Calculated properties

crystal & symmetry & case & method & average volume per atom [Å³ per atom] & experiment \\
\hline
Pt$_{2}$Si (diplatinum silicide) & I4/mmm & under an applied pressure of 8 GPa & r²SCAN & 15.0 & Pt2Si (I4/mmm) at ambient pressure: volume 15.49 Å³/atom (diffraction) \\
Tl$_{5}$ScO$_{4}$ & P2$_{1}$/m & - & r2SCAN+rVV10 & 20.0 & - \\
KP$_{8}$ & P2/c & - & r2SCAN+rVV10 & 25.9 & - \\
Li3Sb & Fm-3m & - & RPBE & 18.2 & volume 17.75 Å³/atom (diffraction) \\
D022 TaAl3 & I4/mmm & - & r²SCAN & 15.6 & volume 15.75 Å³/atom (293 K, diffraction) \\
Ti$_{2}$Pt$_{2}$BeSi & P2$_{1}$/m & - & r2SCAN+rVV10 & 13.9 & - \\
rock-salt TiN & Fm-3m & - & GGA-PBE & 9.7 & volume 9.49 Å³/atom (diffraction) \\
Lu$_{5}$Ag$_{3}$F$_{18}$ & P$\bar{6}$ & - & HSE & 12.9 & - \\
In$_{3}$GaP$_{4}$ & P$\bar{4}$3m & - & GGA-PBEsol & 24.0 & - \\
CsCl-type MgSc & - & - & MACE-MPA-0 (machine-learned potential) & 23.2 & - \\
PbCl$_{2}$·2H$_{2}$O & P1 & spin-paired calculation & r2SCAN+rVV10 & 14.7 & - \\
GeAsH & P3m1 & - & GGA-PBEsol & 20.2 & - \\